When BaGeO3 (P212121, #19) is calculated with r2SCAN, the average volume per atom is 17.1 Å³ per atom. We ran r2SCAN on Ca3Pd3Cu2 (Cmcm) and found that its average volume per atom is 20.2 Å³ per atom. We ran LDA on Sr2Cs2PAs (P4mm, #99) and found that its average volume per atom is 36.9 Å³ per atom. We ran r2SCAN on PtPdCuS4 (Imma, #74) and found that its average volume per atom is 17.7 Å³ per atom. When Ag4Al3 (Immm) (-2% biaxial strain in the (001) plane) is calculated with PBEsol, the average volume per atom is 15.7 Å³ per atom. We ran r²SCAN+U on LiLa2MoO6 (P21/c) and found that its average volume per atom is 12.6 Å³ per atom. Measurements on LiLa2MoO6 (P21/c) find a volume of 12.54 Å³/atom (295 K, diffraction). We ran r²SCAN+D3(BJ) on SnCd4GeO8 (C2/m, #12) ((010) biaxial strain, ε = +1%) and found that its average volume per atom is 13.3 Å³ per atom. When ZnNiMn2 (P4mm, #99) is calculated with r2SCAN, the average volume per atom is 13.0 Å³ per atom.